{"formula": "YRhW3O12", "sg": "R-3", "case": "start: HSE06", "xc": "GW (G₀W₀@HSE06)", "calculated band gap [eV]": 4.98}
{"formula": "GeSb4S7", "sg": "P-3m1", "xc": "r2SCAN", "r2SCAN electron-phonon coupling constant λ at a doping of 0.1 holes per atom": 1.12, "logarithmic average phonon frequency ω_log at 0.1 holes per atom in r2SCAN [meV]": 10.5, "anisotropic T_c at a doping of 0.1 holes per atom (r2SCAN) [K]": 11.8, "r2SCAN T_c for p-type doping of 0.1 holes per atom [K]": 10.3}
{"formula": "C54-TiSi2", "xc": "r2SCAN", "G [GPa]": 122, "elastic modulus [GPa]": 287, "Poisson's coefficient ν": 0.18, "ρ_calc [g/cm³]": 4.12, "bulk modulus of elasticity [GPa]": 147, "universal anisotropy factor A_U": 0.43, "experiment": "shear modulus = 116.9 GPa (single crystal, Hill average of Nakamura's measured elastic constants), Young's modulus = 255.6 GPa (orthorhombic), Poisson's ratio = 0.24, density = 4 g/cm³ (orthorhombic), bulk modulus = 148.9 GPa (single crystal, Hill average of Nakamura's measured elastic constants)"}
{"formula": "Cs2Ag2Ni(SCN)6·2H2O", "sg": "P21/c", "xc": "r2SCAN+rVV10", "electric field gradient (EFG) V_zz at nickel nuclei [×10²¹ V/m²]": 4.42, "EFG asymmetry parameter η at the Ni site": 0.22, "modulus of the nickel nuclear quadrupole coupling e²Qq/h [MHz]": 17.3, "highest nuclear quadrupole resonance frequency of nickel [MHz]": 8.72, "electric field gradient (EFG) V_zz at oxygen nuclei [×10²¹ V/m²]": -12.8, "EFG asymmetry parameter η at the O site": 0.77}
{"formula": "C30H20Co2N6O8", "sg": "#2", "xc": "r2SCAN+rVV10", "layer height h from lowest to highest nucleus [Å]": 9.68, "bulk layer spacing d [Å]": 8.35, "closest interlayer contact distance [Å]": 2.15}
{"formula": "Sc6RhAl3", "sg": "P21/m", "xc": "r2SCAN", "electric field gradient (EFG) V_zz at rhodium nuclei [×10²¹ V/m²]": -4.88, "EFG asymmetry parameter η at the Rh site": 0.06}
{"formula": "C2H5N11O2", "sg": "#2", "case": "3 GPa", "xc": "r2SCAN+D3(BJ)", "calculated band gap [eV]": 1.95}
{"formula": "Al (111)/MgPSe3 (0001), lattice match 2", "xc": "r2SCAN+rVV10", "shortest interatomic distance across the interface [Å]": 2.36, "potential step due to the interface dipole [eV]": -1.25}